Computed values

We ran r2SCAN+rVV10 on Co₂Nb (space group I4/mmm) and found that its atomic volume is 13.3 A^3/atom. Experimentally, Co2Nb (Fd-3m) has a volume of 12.95 Å³/atom (diffraction). We ran rev-vdW-DF2 on SnIrZr (space group P6̄2c) and found that its atomic volume is 19.1 A^3/atom. As measured, SnIrZr (P-62m) has a volume of 18.88 Å³/atom (diffraction).